## alpha-tungsten trioxide in P4/ncc
r²SCAN results
cell length a: 5.221 angstrom
c: 7.945 angstrom
experiment: a = 5.288, c = 7.863 Å (diffraction)

## tetragonal CdPbSeTe in P4/nmm, at 1 gigapascals
r²SCAN results
cell length a: 4.432 angstrom
c: 11.81 angstrom
density: 7.533 g/cm³
average nearest-neighbor distance ⟨dNN⟩: 2.774 angstrom
minimum distance from Se to its nearest neighbors: 2.649 angstrom
longest center-to-vertex distance in the Se coordination polyhedron: 3.134 angstrom

## tetragonal MnCo₂Si in P4/mmm, aluminum atom occupying a silicon lattice site (AlSi), substitution level 1/8
r²SCAN results
cell length a: 3.913 angstrom
c: 2.872 angstrom
mean distance between the dopant and its 14 nearest neighbours: 2.608 angstrom
volumetric strain based on volume per atom: 0.378 %

## rhombohedral Rh₂Pt₃Cu₂ in R3m
r²SCAN results
cell length a: 2.720 angstrom
c: 45.79 angstrom
density: 15.59 g/cm³
average nearest-neighbor distance ⟨dNN⟩: 2.627 angstrom
minimum distance from Rh to its nearest neighbors: 2.602 angstrom
longest center-to-vertex distance in the Rh coordination polyhedron: 2.745 angstrom

## orthorhombic Ba₂YGaTe₅ in Cmc2₁
LAK results
cell length a: 4.552 angstrom
length of lattice vector b: 20.892 angstrom
c: 14.490 angstrom
experiment: a = 4.441, b = 20.035, c = 14.053 Å (153 K, diffraction, on the paper's own axes)